Simulation summary

1. MnPdSi [P-62m]: DFT (r2SCAN) volume 14 Å³/atom
2. antifluorite K2Te, under biaxial strain of -2% in the (001) plane: PBE+D3 volume 44 Å³/atom [measured: unstrained K2Te (Fm-3m): volume = 45.15 Å³/atom (diffraction)]